{"compound": "tetragonal AgZn2InS4", "space_group": "I-4", "method": "HSE06", "computed lowest direct bandgap [eV]": 2.10, "density ρ [g/cm3]": 4.51, "decomposition energy ΔE_d (compound minus competing phases) [meV per atom]": 13}
{"compound": "trigonal CsCdUBr6", "space_group": "P312", "method": "HSE06", "computed lowest direct bandgap [eV]": 2.19}
{"compound": "monoclinic Tl2RaBr8", "space_group": "C2/m", "method": "r2SCAN+rVV10", "computed lowest direct bandgap [eV]": 1.76, "computed electronic band gap E_g with SOC included [eV]": 1.68}
{"compound": "monoclinic Rb3Bi2PuTe6", "space_group": "C2/m", "method": "HSE06", "computed lowest direct bandgap [eV]": 2.26}
{"compound": "orthorhombic Ge2TcO6", "space_group": "Pnnm", "method": "HSE06", "computed lowest direct bandgap [eV]": 2.90, "density ρ [g/cm3]": 6.36, "decomposition energy ΔE_d (compound minus competing phases) [meV per atom]": 20}
{"compound": "C40H16Br2N8O2", "space_group": "C2", "method": "HSE06", "computed lowest direct bandgap [eV]": 1.60, "computed electronic band gap E_g with SOC included [eV]": 1.60}
{"compound": "2H-MoSe2", "method": "HSE06", "computed lowest direct bandgap [eV]": 1.80, "computed electronic band gap E_g with SOC included [eV]": 1.57, "expt.": "smallest direct gap = 1.54 eV (spectroscopic ellipsometry), band gap = 1.1 eV (layer-type)"}
{"compound": "rhombohedral RbPd2Se3", "space_group": "R-3m", "method": "r2SCAN+rVV10", "computed lowest direct bandgap [eV]": 0.84}
{"compound": "monoclinic CsGaSBr2", "space_group": "C2/m", "method": "HSE06", "computed lowest direct bandgap [eV]": 4.35, "computed electronic band gap E_g with SOC included [eV]": 4.32, "density ρ [g/cm3]": 3.32, "decomposition energy ΔE_d (compound minus competing phases) [meV per atom]": 15}
{"compound": "GeAs", "space_group": "C2/c", "method": "r2SCANh", "computed lowest direct bandgap [eV]": 2.09, "computed electronic band gap E_g with SOC included [eV]": 1.78, "density ρ [g/cm3]": 4.63, "decomposition energy ΔE_d (compound minus competing phases) [meV per atom]": 26, "expt.": "GeAs (monoclinic layered, C2/m): band gap = 0.8 eV (single crystal, 77 K, scanning tunnelling spectroscopy); GeAs (tetragonal high-pressure phase (distorted NaCl), quenched, I4mm): density = 6.1 g/cm³ (X-ray density)"}
{"compound": "C7H10FN3O3S", "space_group": "P-1", "method": "HSE06", "computed lowest direct bandgap [eV]": 4.89, "computed electronic band gap E_g with SOC included [eV]": 4.83}
{"compound": "orthorhombic Rb2AgI3", "space_group": "Pnma", "method": "HSE06", "computed lowest direct bandgap [eV]": 3.75, "computed electronic band gap E_g with SOC included [eV]": 3.47, "computed min. direct gap (incl. SOC) [eV]": 3.47}